Calculations on δ-TiN (ε_[111] = +0.8%, uniaxial) with DFT (PBEsol) yield an average volume per atom of 9.3 Å³ per atom. In experiments on unstrained TiN (Fm-3m), the volume is 9.51 Å³/atom (diffraction).